Q: What does HSE06 give for Ca2Rh2O7 in Fd-3m?
A: The calculated electronic band gap is 0.00 eV.

Task: estimate the r2SCAN+D4 result for ThCdK2S4 in P2/m.
Answer: calculated electronic band gap 2.47 eV

Q: What does PBEsol give for PdCo2Ni in P3m1?
A: The calculated electronic band gap is 0.00 eV.

Q: What does PBEsol+DMFT give for Rh3Nb in Pm-3m?
A: The calculated electronic band gap is 0.00 eV.

Q: What does HSE06 give for wolframite-type scandium niobate in P2/c (+3% biaxial strain in (001), no Poisson relaxation)?
A: The calculated electronic band gap is 4.97 eV.
Measurements on ScNbO4 (P2/c) find an optical gap of 4.8 eV (from a fit with excitons, not a Tauc plot, at room temperature, by diffuse reflectance, on a powder).

Q: What does HISS give for the (10-10) surface of Co2PtTe6 in P-31m (11.6 Å film)?
A: The calculated electronic band gap is 0.00 eV.

Task: estimate the HSE06+D3 result for a free-standing 2D crystal of Sb6SSe3Te5 in Cm (1L).
Answer: calculated electronic band gap 1.08 eV

Q: What does LC-ωPBE give for strontium zinc oxide (SrZnO2) in R-3m (+2.4% biaxial strain in (0001), no Poisson relaxation)?
A: The calculated electronic band gap is 9.08 eV.
When SrZnO2 (Pnma) is measured, the band gap is 3.95 eV (nanostructure, optical absorption edge).

Task: estimate the HISS result for GaZnNb in P4/nmm.
Answer: calculated electronic band gap 0.00 eV

Task: estimate the r²SCAN result for Rh2Sc3Ge3 in Cmcm.
Answer: calculated electronic band gap 0.00 eV

Task: estimate the PBE0 result for alunite (KAl3S2O14H6).
Answer: calculated electronic band gap 8.47 eV

Q: What does HSE06 give for C13H13NOS in P21?
A: The calculated electronic band gap is 3.89 eV.